With DFT-PBEsol, we obtain for intermetallic CeIr in Cmcm a base-10 logarithm of the Kondo temperature in K of 4.0, an empty-shell (4f⁰) fraction of cerium in the Kondo model of 42 % and a 4f hybridization strength averaged over the 3 eV below the Fermi level of 329 meV.
With MACE-MPA-0 (machine-learned potential), we obtain for intermetallic RhCu₃Al₈ in C2 a V/N of 15.1 Å3/atom.
Calculations on an isolated sheet of GeS₂Sn in Pmc2₁ (1L) with rev-vdW-DF2 yield an energy of cleavage of 0.53 J m-2.
Measurements on AgF2 (alpha-AgF2, Pbca) find a band gap of 2.2 eV (ceramic, spectroscopic ellipsometry). Calculations on AgF2 in Cmce with hybrid DFT (HSE06) yield a calculated band-gap energy of 2.65 eV.
With r2SCAN+rVV10, we obtain for Mg3TeS2 in Cc a V/N of 25.7 Å3/atom.
Calculations on T2-MgAl2C2 in P-3m1 (-2% uniaxial strain along [11-20]) with GLLB-SC yield a calculated minimum vertical band gap of 4.228 eV.
Measurements on ZrO2 (ZrO2 type, 7-coordinated, P21/c) find a bulk modulus of 210 GPa. Calculations on anatase-type zirconium oxide with DFT (r2SCAN) yield a bulk elastic modulus of 185 GPa.
Calculations on BaSrNi₂O₄ (barium strontium nickel oxide) in C2/m (transition: Néel) with r2SCAN linear response, Monte Carlo yield a Néel temperature from linear-response theory of 328 K.
Calculations on Br₂I₂Pd in P2/c with rev-vdW-DF2 yield a net magnetic moment μ of 0.00 μB/atom.
Calculations on Ba2ZnF6 in I4/mmm with DFT-PBE yield a formation energy per atom of -3.34 eV/atom.
With r2SCAN+U, we obtain for YCoO3 in Pnma a G of 111 GPa and an E of 285 GPa.
In the lab, unstrained MoC (γ, hexagonal, P-6m2) shows c = 2.809 Å and a density of 8.7 g/cm³. Calculations on γ-molybdenum monocarbide in P6̄m2 (ε_[112̄0] = -1.5%, uniaxial) with DFT-PBEsol yield a unit-cell parameter c of 2.812 Å, a theoretical density of 8.900 g/cc, an average nearest-neighbor distance ⟨dNN⟩ of 2.172 Å, a minimum first-shell coordination distance d_min of C of 2.172 Å, a distance from carbon to the furthest atom in its first coordination sphere of 2.183 Å and a mean lateral strain ε_lat of 0.330 %.
Calculations on VMoN₂ (vanadium molybdenum nitride) in P3m1 with AM05 yield an electronic DOS in a window of about ±0.2 eV centered on the Fermi energy of 0.420 states/eV per atom.
With DFT-PBE, we obtain for Mn₂FeSi (manganese iron silicide) in Fm3̄m (remark: not the ground state) an electronic DOS in a window of about ±0.2 eV centered on the Fermi energy of 0.834 states/eV per atom, an avg. Fermi velocity vF of 2.056 10⁵ m/s, a spin polarisation in the vicinity of the Fermi level of 21.24 %, a maximum atom-resolved spin moment of 2.107 Bohr magnetons, an isotropically averaged Drude plasma energy of 3.284 eV and a ρ0λ averaged over transport directions of 12.07 10⁻¹⁶ Ω m².
With DFT (r2SCAN), we obtain for Si: silicon with 1 As and 1 B added, and 3 Si removed, structure 57ee57 a net change in energy since the start of -0.52 eV.
Calculations on a sheet of Bi2Sb4Se6Te3 in C2/m (1 layer) with PET-OMat-S+D3(BJ) (machine-learned potential) yield an energy of cleavage of 0.36 J m-2.
Calculations on the dhcp cobalt metal(0001) surface (4.0 Å slab) with WC yield a net magnetic moment μ of 1.67 μB/atom.
Calculations on AcMg2InSe5 in Cmc21 with r2SCAN+rVV10 yield a G of 29.7 GPa and an E of 76.2 GPa.
With MACE-MPA-0 (machine-learned potential), we obtain for Br substituting for Se in BaCu₂Se₂ (barium copper selenide) in I4/mmm (1-in-10 replacement) an energy of substitution of -0.11 eV.
Experiment gives YGa (Cmcm) a volume of 23.79 Å³/atom (diffraction). Calculations on intermetallic YGa in Cmcm with DFT-PBE yield a V/N of 24.1 Å3/atom.
Calculations on intermetallic RuIr in P4/mmm with DFT (r2SCAN) yield a C33 of 601.9 GPa, a C44 of 286.3 GPa, an isotropically averaged Drude plasma energy of 10.12 eV, a basal-plane Drude plasma energy ħω_p of 10.16 eV, a c-axis unscreened plasma energy of 10.05 eV and a ρ0λ averaged over transport directions of 3.941 10⁻¹⁶ Ω m².
With r2SCAN+rVV10, we obtain for Nb₂PTe₂ in R3̄m a net magnetic moment μ of 0.00 μB/atom.
Calculations on Li₅Zn₂P₃ (lithium zinc phosphide) in P3m1 with DFT (r2SCAN) yield a static dielectric constant used in the polaron calculation of 15.8.
Calculations on a neutral Bi-on-Te antisite (site 2 of 6) in BiSb3Te6 in Cm (30-atom cell, from the pure elements) with PBE+D4 yield a formation energy of 0.53 eV.